We ran a hybrid's calculation of manganese's light (HSE06 ΔSCF on r2SCAN+U's structure, scaled to measurement) on Lu6Mg5Ge5O24 [I-42d] and found that its luminescence energy of divalent manganese is 2.1 eV.

We ran a hybrid's calculation of manganese's light (HSE06 ΔSCF on r2SCAN+U's structure, scaled to measurement) on Ca2BiO2(AsO4) [Cmc21] and found that its luminescence energy of divalent manganese is 1.948 eV.